Computed values

When Rb2CuF5 (P4/mmm) is calculated with r²SCAN, the cell volume per atom is 18.3 A^3/atom.
We ran r²SCAN+rVV10 on CaEuSi2P4 (I-4) and found that its cell volume per atom is 21.5 A^3/atom.
When nickeline (NiAs) is calculated with PBEsol, the cell volume per atom is 13.9 A^3/atom. In the lab, it shows a volume of 14.07 Å³/atom (diffraction).
When ZrRu2B (Fm-3m) is calculated with r²SCAN, the ρ_calc is 9.31 g/cm^3, the E_coh is 6.10 eV/atom and the DOS(EF) is 0.87 per eV per atom.
When Rb2MnCl4 (Pbam) is calculated with r²SCAN, the ρ_calc is 2.92 g/cm^3, the decomposition energy (negative if stable) is 53 meV/atom and the E_coh is 3.38 eV/atom. In experiments on Rb2MnCl4 (K2NiF4 type, I4/mmm), the density is 2.96 g/cm³ (pycnometry).
When K2VCl6 (I4/mmm) is calculated with r²SCAN+U (remark: the magnetic order is undecided), the largest atomic magnetic moment is 0.97 Bohr magnetons, the magnetization is 0.05 T and the energy gain of the FM state over the most stable alternative spin configuration is 0.0 meV per magnetic atom.
When Na2CdSnSe4 (Pmn21) is calculated with r²SCAN+rVV10, the cell volume per atom is 30.3 A^3/atom.
We ran r²SCAN+rVV10 on RbAg3Te2 (P-1) and found that its modulus of elasticity in shear is 11.2 GPa and its tensile modulus is 30.1 GPa.
We ran r²SCAN on Mg2Zn2Si5P7 (P2) and found that its largest atomic magnetic moment is 0.16 Bohr magnetons, its magnetization is 0.00 T and its energy gain of the FM state over the most stable alternative spin configuration is -8 meV per magnetic atom.
When NaCu3S3 (P-31m) is calculated with r²SCAN, the ΔEf is -0.51 eV/atom.
When BiHf2O3F5 (Cm) is calculated with HSE06, the ΔEf is -3.14 eV/atom.
When Tl2HgBr4 (P21) is calculated with r²SCAN+rVV10, the net magnetization is 0.00 μB/atom.
When NiMnS2 (R3m) is calculated with r²SCAN, the cell volume per atom is 18.6 A^3/atom.
When Ru2Pt (P-3m1) is calculated with PET-OMAD-S (machine-learned potential) (remark: without LO-TO splitting), the maximum zone-center phonon frequency (no LO-TO splitting) is 262 cm⁻¹.
When CaBCl5 (Cm) is calculated with r²SCAN+rVV10, the ρ_calc is 1.74 g/cm^3 and the E_coh is 3.85 eV/atom.
When RhTe3 (C2/m) is calculated with r²SCAN+D4, the ρ_calc is 7.30 g/cm^3, the decomposition energy (negative if stable) is 73 meV/atom and the DOS(EF) is 0.35 per eV per atom.
When Ba5GeO3 (Cmcm) is calculated with r²SCAN, the cell volume per atom is 26.6 A^3/atom.
When MnRuAs (P4/nmm) is calculated with a learned potential, on a structure that the potential relaxed and DFT didn't, the V_MLIP (MLIP-relaxed geometry, not DFT-relaxed) is 15.89 A^3/atom, the energy of formation ΔEf from a machine-learned interatomic potential at the geometry optimized with that potential rather than DFT is -0.302 eV/atom and the energy relative to competing phases from a machine-learning potential, on a geometry optimized with the potential but not with DFT is 54 meV/atom. Experiment gives MnRuAs (P-62m) a volume of 14.76 Å³/atom (diffraction).
We ran HSE06 on KClF2 (R-3m) and found that its computed smallest valence-to-conduction band separation at the same k-point is 5.38 eV and its ρ_calc is 1.98 g/cm^3.
We ran r²SCAN+rVV10 on Li3BO3 (P6_3/m) and found that its ΔEf is -2.38 eV/atom.
When Lu (P63/mmc) (+2% biaxial strain in the (0001) plane) is calculated with PBE (remark: without LO-TO splitting), the maximum zone-center phonon frequency (no LO-TO splitting) is 128 cm⁻¹.
We ran HSE06@PBE on SnCSi2O8 (Imm2) and found that its computed lowest direct bandgap is 4.341 eV.
When rock-salt PbSe (Fm-3m) (-1.6% biaxial strain in the (001) plane) is calculated with PET-MAD-S 1.6 (machine-learned potential), the lowest Γ-point phonon frequency excluding acoustic modes (imaginary reported as negative) is 47.15 cm⁻¹.
When TlBiTeSe (C2/m) is calculated with PBEsol, the ΔEf is -0.34 eV/atom.